compound  space group  case  functional  remark  result  experiment
monoclinic Sn2O3  P2_1/c, monoclinic  -2.25% biaxial strain in the (001) plane  GGA-PBEsol  -  minimum optical phonon frequency ω_min at the Γ point (imaginary modes negative) 63.24 cm^-1; orientationally averaged electronic relative permittivity ε_r,∞ 6.731; mean long-wavelength refractive index 2.594  -
monoclinic Pb2NbO2(SeO3)2Cl  P2_1, monoclinic  (1 0 0)-oriented surface, outermost layer O, subsurface Se, from the bulk band edges  r²SCAN  -  surface ionization potential 7.0 eV  -
monoclinic Sc3Ag2Zn4  C2/m, monoclinic  -  r²SCAN  -  elastic stiffness constant C11 141 GPa; elastic stiffness constant C12 61.0 GPa; elastic stiffness constant C13 63.0 GPa; elastic stiffness constant C22 178 GPa; elastic stiffness constant C23 58.9 GPa; elastic stiffness constant C33 123 GPa  -
dehydroxylated pyrophyllite (Al2Si4O11)  P-1, triclinic  self-trapped hole (STH)  r²SCAN+rVV10  -  polaron binding energy 1.14 eV; height of the level above the top of the valence band 2.42 eV; lattice deformation energy 1.28 eV; hopping barrier 0.43 eV  -
Zr6NiGa2  P-62m  -  r²SCAN  -  pressure derivative of the highest mode frequency 3.5 cm-1/GPa; mode Grüneisen parameter of the highest-frequency phonon 1.80; lowest mode Grüneisen parameter γ_i, excluding modes below 50 cm-1 0.1; B_0 113 GPa  -
Gd3Si2O6Cl5  C2/m  -  r²SCAN  -  oxygen 2p occupation number per atom 5.1; O 2p-band center vs. VBM (occupied states) -2.55 eV; chlorine 3p occupation number per atom 5.5; Cl 3p-band center vs. VBM (occupied states) -1.10 eV  -
monoclinic K3YLu2Te6  C2/m, monoclinic  -  r²SCAN  doubtful  conduction-band effective mass 0.48 m_e  -
rhombohedral CaAl2O(BO3)2  R32, rhombohedral  -  HSE  -  computed E_gap 6.5 eV  -
rhombohedral Fe5Co2Ni  R3m, rhombohedral  -  PET-OMat-S (machine-learned potential)  -  bulk modulus B 173 GPa  -
monoclinic Zn3Mn3O8  C2/m, monoclinic  -  r²SCAN  -  net spin moment 0.8 μB/atom  -
tetragonal Nb2OsNiSn2  I-42d, tetragonal  -  r²SCAN+rVV10  -  V/N 19 A^3/atom  -
polar orthorhombic HfO2  Pca2_1, orthorhombic  Ta_Hf–Mg_Hf complex  PBE0  the host may rearrange around Mg_Hf–Ta_Hf(+2); the host may rearrange around Mg_Hf–Ta_Hf(+1); a lower state of Mg_Hf–Ta_Hf(+2) may be missing  double donor level (+/2+) above E_v 1.00 eV  -
rhombohedral Sr3As2O4Te2  R-3m, rhombohedral  -  rVV10  -  minimum optical phonon frequency ω_min at the Γ point (imaginary modes negative) -37.54 cm^-1  -
monoclinic KGdCuO3  C2/m, monoclinic  -  r²SCAN  -  molecular-field ordering temperature 455 K; Curie–Weiss temperature -13 K  -
monoclinic Ra2BiCmO6  C2/m, monoclinic  -  r²SCAN  -  distance to the convex hull 0.0 meV per atom; cohesive energy (E_coh) 5.12 eV atom⁻¹; D_calc 9.77 g/cc; M_tot 0.00 μB per formula unit; energy of formation including the spin-orbit interaction -2.468 eV atom⁻¹  -
V2AlC on c-BN(001)  -  -  r²SCAN  -  energy per unit interface area 2.97 J/m2  -
tetragonal TbCu4Al8  I4/mmm, tetragonal  -  r²SCAN  -  DOS at the Fermi level 0.25 per eV per atom  -
tetragonal RbNaS  P4/nmm, tetragonal  -  r²SCAN  -  formation enthalpy -1.3 eV atom⁻¹  -
tetragonal Li2ZnGeSe4  I-42m, tetragonal  -  GGA-PBEsol  doubtful  conduction-band effective mass 0.17 m_e  -
trigonal Ba3Co3(TeO6)(PO4)2  P321, trigonal  -  r²SCAN+U  -  largest sphere-integrated spin magnetic moment 2.49 μB  -
YSc5  Cm  -  r²SCAN  -  volume dependence of the magnetic moment, ∂ln m/∂ln V 0.04; K 53.1 GPa  -
rhombohedral Mg2Cd4ZnSe7  R3m, rhombohedral  neutral Va_Mg center (site 1 of 2), 42-atom cell  EV93  doubtful: the moment doesn't fit the electron count, so bands are partly filled on this k-mesh  M_tot per cell 1.812 μB; highest spin magnetic moment among all atomic sites 0.254 μB  -
FePSe  P21/c  -  HSE  -  V/N 14 A^3/atom  -
A15 Cr3Ir  -  -  vdW-DF2  -  V/N 14 A^3/atom  volume 12.71 Å³/atom (diffraction)
orthorhombic Cs2FeTe2  Ibam, orthorhombic  -  HSE  -  computed E_gap 2.3 eV  -
orthorhombic AgSeO4  Pnma, orthorhombic  -  r²SCAN  -  valence-band separation E_v1 − E_v2 within the VBM spin channel 0.22 eV  -
tetragonal BaU2O7  I4_1/amd, tetragonal  -  r²SCAN  -  ν of the strongest IR band 397 cm^-1; I_IR of the strongest band 3454 km/mol; total IR intensity 8651 km/mol; maximum polar-mode LO frequency ω_LO 812 cm^-1  -
orthorhombic PdTiO4  Cmmm, orthorhombic  -  r²SCAN  -  absorption cross section per unit volume of a small sphere in water from 400 to 700 nm 6.4 μm²/μm³; absorption cross section per unit volume of a small sphere in water from 700 to 1350 nm 1.3 μm²/μm³  -
Cs6Ag2Br3Cl  C2/m  -  HSE  -  computed minimum direct band gap 2.60 eV; bandgap calculated with spin–orbit coupling (SOC) 2.37 eV  -
rhombohedral Sc4PtAu2Ga  R-3m, rhombohedral  on the lattice of Sc4PtCu2Ga  r²SCAN+rVV10  -  D(E) averaged from about 0.2 eV below to about 0.2 eV above E_F 0.574 states/eV per atom  -
Ca2VO3  C2/m  -  r²SCAN+U  -  D_calc 4.03 g/cc; energy above the lowest-energy combination of other phases 35 meV per atom  -
triclinic Te3Br  P-1, triclinic  -  r²SCAN+rVV10  -  average atomic basin volume of tellurium from Bader analysis 35.1 Å³; average atomic basin volume of bromine from Bader analysis 37.8 Å³  -